Compound & Symmetry & Case & Method & Remark & Top optical phonon [cm-1] & experimental value \\
\hline
ceria (CeO$_2$) & Fm-3m, #225 & +2% biaxial strain in (001), no Poisson relaxation & r2SCAN & without LO-TO splitting & 429 & unstrained CeO2 (fluorite, Fm-3m): highest zone-centre phonon = 465 cm⁻¹ \\
Cu1 Ir1 Nb2 & Pmm2, #25 & - & PET-OMat-S (machine-learned potential) & without LO-TO splitting & 220 & - \\